1. wurtzite AlP (P63mc), (11-20) surface, 9.7 Å film: WC (remark: doubtful: it includes the strain energy of another functional's geometry) surface energy per unit area 0.91 J/m²
2. ordered Ge0.25Si0.75 (P-4m2), [110]–[001] shear strain: +4.5%: DFT-PBEsol strain energy 9.191 meV per atom, shear stress σs 3.091 GPa
3. antifluorite Li2S (Fm-3m), at 1.5 GPa: DFT-PBEsol atomic volume 14.6 Å^3/atom; vs measured: Li2S (Fm-3m) at ambient pressure: volume 15.62 Å³/atom (diffraction)
4. TiGeO4 (P21212): PBEsol, of the electrons alone refraction index 2.490, birefringence 0.121
5. Ni13Sn3Te2(001) surface (I4/mmm), spin-paired calculation: DFT-r2SCAN work function φ 4.25 eV
6. ordered CsTa0.5Nb0.5S3 (Fm-3m): PET-MAD-S 1.6+D3(BJ) (machine-learned potential) lowest zone-center optical phonon frequency (negative if imaginary) -95.46 cm^-1
7. Ga2InN3 (P3m1), Mg replacing In (Mg_In), substituted fraction x = 1/4: DFT-PBEsol energy of substitution -0.59 eV
8. Cs3VO(CO3)(O2)2 (Cm): DFT-r2SCAN crystallographic density Dx 3.97 g/cm3, energy relative to competing phases 48 meV per atom, cohesive energy (E_coh) 4.66 eV atom⁻¹
9. Ca3Hg3As2P (P-62m): DFT-PBEsol calculated Eg 0.00 eV
10. rock-salt YSe (Fm-3m): DFT-r2SCAN E_form -2.01 eV atom⁻¹
11. KFeO2 (potassium ferrite) (I-42d), double counting: following, kelvin: 600: PBEsol+DMFT at 600 K, paramagnetic DMFT spectral gap in the paramagnetic state 3.9 eV, maximum persistent local magnetic moment along one axis in the paramagnetic state (DMFT) 4.6 Bohr magnetons, maximum DMFT instantaneous local moment √⟨m_z²⟩ 4.68 Bohr magnetons
12. B2 AuZn (Pm-3m), -0.8% (001) biaxial strain: DFT-PBEsol atomic volume 15.3 Å^3/atom; vs measured: unstrained AuZn (Pm-3m): volume 15.58 Å³/atom (diffraction)